| formula | space group | system | functional | remark | average volume per atom [Å^3/atom] | lab value |
|---|---|---|---|---|---|---|
| Nb4CP3 | P6_3/mmc | - | PBEsol | - | 14 | - |
| RuCo2Ga | Fm-3m | - | LDA | - | 12 | - |
| ordered Hf0.5Ti0.5Cr2 | F-43m | - | r2SCAN | - | 14 | - |
| SnC | P63mc | -0.8% uniaxial strain along [11-20] | PBEsol | - | 16 | - |
| ZrB2C | R-3m | - | HSE06 | - | 10 | - |
| Sr2SnO4 | Cmce | - | rigid-ion Morse (force field) | doubtful | 15 | - |
| WC-type NbN | P-6m2 | - | optB88-vdW | - | 11 | volume 10.44 Å³/atom (diffraction) |
| BeMn3Se4 | Cm | - | SevenNet-0+D3(BJ) (machine-learned potential) | doubtful | 22 | - |
| Ta4Mo5 | I4/mmm | - | EAM (force field) | - | 17 | - |
| SnPb3Te4 | Pm-3m | - | PBEsol | - | 33 | - |
| Ba2Br5 | Ibam | -0.75% equibiaxial strain in (001) | optPBE-vdW | - | 33 | - |
| TiO2-II | Pbcn | +1.2% uniaxial strain along [010] | mBEEF | - | 10 | unstrained TiO2 (P42/mnm): volume 10.41 Å³/atom (diffraction) |